DFT results

r2SCAN predicts that monoclinic Rh₃CoAs₄ (Pm, No. 6) has a logarithmic volume derivative of the magnetic moment of 2.39 and a bulk modulus of 159 GPa.

r2SCAN gives tetragonal AlCo₄Y₂Ge₃ (P-4m2, No. 115) a logarithmic volume derivative of the magnetic moment of 5.60 and a bulk modulus of 115 GPa.

r2SCAN gives Zr5CoBi3 (P63/mcm) a logarithmic volume derivative of the magnetic moment of 0.84 and a bulk modulus of 105 GPa.

r2SCAN gives orthorhombic IrScBi₂O₈ (Cmmm, No. 65) a logarithmic volume derivative of the magnetic moment of 2.96 and a bulk modulus of 131 GPa.

r2SCAN predicts that hexagonal Pt₅Ni (P-62m, No. 189) has a logarithmic volume derivative of the magnetic moment of 0.65 and a bulk modulus of 246 GPa.

r2SCAN gives MgMnCu4 (F-43m) a logarithmic volume derivative of the magnetic moment of 0.24 and a bulk modulus of 114 GPa.

r2SCAN+U gives orthorhombic Mn₂YCaO₆ (Pmc2₁, No. 26) a logarithmic volume derivative of the magnetic moment of 0.45 and a bulk modulus of 185 GPa.

r2SCAN gives Cu12Sb4S13 (I-43m) a logarithmic volume derivative of the magnetic moment of 0.45 and a bulk modulus of 67.4 GPa. When it is measured, the bulk modulus is 56.4 GPa (cubic tetrahedrite, low-pressure region, synchrotron X-ray diffraction in diamond anvil cell).

r2SCAN+U gives monoclinic Fe₂VP₃O₁₂ (C2/c, No. 15) a logarithmic volume derivative of the magnetic moment of 0.11 and a bulk modulus of 156 GPa.

r2SCAN gives Mn2AuSe4 (Fd-3m) a logarithmic volume derivative of the magnetic moment of 0.77 and a bulk modulus of 71.2 GPa.

r2SCAN gives SrAgPdF6 (P-31c) a logarithmic volume derivative of the magnetic moment of -0.20 and a bulk modulus of 31.9 GPa.

r2SCAN gives orthorhombic MnV₁₂Si₃ (Pmmm, No. 47) a logarithmic volume derivative of the magnetic moment of 7.01 and a bulk modulus of 185 GPa.

r2SCAN gives V11Ga (Immm) a logarithmic volume derivative of the magnetic moment of 6.39 and a bulk modulus of 144 GPa.

r2SCAN+rVV10 predicts that monoclinic Ba₆AsP₂ (C2/m, No. 12) has a logarithmic volume derivative of the magnetic moment of -0.83 and a bulk modulus of 12.1 GPa.

r2SCAN+rVV10 predicts that tetragonal AlBa₃S₅ (I4/mcm, No. 140) has a logarithmic volume derivative of the magnetic moment of 0.08 and a bulk modulus of 44.0 GPa.

r2SCAN predicts that tetragonal Cr₂YSi₂C (P4/mmm, No. 123) has a logarithmic volume derivative of the magnetic moment of 2.02 and a bulk modulus of 152 GPa.

r2SCAN predicts that monoclinic Pd₈CrMo₂ (C2/m, No. 12) has a logarithmic volume derivative of the magnetic moment of 0.79 and a bulk modulus of 192 GPa.

r2SCAN gives tetragonal Al₅Fe₃ (P4/mmm, No. 123) a logarithmic volume derivative of the magnetic moment of 5.67 and a bulk modulus of 123 GPa.

r2SCAN gives cubic SnPdTi₆ (Pm-3, No. 200) a logarithmic volume derivative of the magnetic moment of 7.44 and a bulk modulus of 130 GPa.

r2SCAN predicts that GdNi2 (Fd-3m) has a logarithmic volume derivative of the magnetic moment of 0.37 and a bulk modulus of 124 GPa.

r2SCAN+U predicts that MnAuF6 (C2/c) has a logarithmic volume derivative of the magnetic moment of 0.01.

r2SCAN gives hexagonal AgYbSi (P-62m, No. 189) a logarithmic volume derivative of the magnetic moment of -0.69 and a bulk modulus of 80.5 GPa.

r2SCAN gives Zr2CoPd (C2/m) a logarithmic volume derivative of the magnetic moment of 3.78 and a bulk modulus of 138 GPa.

r2SCAN gives orthorhombic TaAl₃LaSr₃O₁₂ (Cmmm, No. 65) a logarithmic volume derivative of the magnetic moment of 1.26 and a bulk modulus of 186 GPa.

r2SCAN gives Cu2MnCr3Se8 (R-3m) a logarithmic volume derivative of the magnetic moment of 0.72 and a bulk modulus of 78.2 GPa.

r2SCAN gives Ba3Sr5 (Cmmm) a logarithmic volume derivative of the magnetic moment of 0.71 and a bulk modulus of 10.3 GPa.

r2SCAN predicts that L21 GaMnRu₂ has a logarithmic volume derivative of the magnetic moment of 1.37 and a bulk modulus of 224 GPa.

r2SCAN predicts that monoclinic Fe₂Y₂Si₂C (C2/m, No. 12) has a logarithmic volume derivative of the magnetic moment of 3.30 and a bulk modulus of 107 GPa.

r2SCAN gives monoclinic Pt₄Co₃Nb₂ (C2/m, No. 12) a logarithmic volume derivative of the magnetic moment of 0.70 and a bulk modulus of 230 GPa.

r2SCAN predicts that monoclinic Zn₂IrSc₈ (C2/m, No. 12) has a logarithmic volume derivative of the magnetic moment of 1.13 and a bulk modulus of 75.2 GPa.

r2SCAN predicts that TiFe6Al6 (Immm) has a logarithmic volume derivative of the magnetic moment of 1.35 and a bulk modulus of 135 GPa.

r2SCAN gives monoclinic PdCoY₃ (P2₁/m, No. 11) a logarithmic volume derivative of the magnetic moment of 0.51 and a bulk modulus of 54.1 GPa.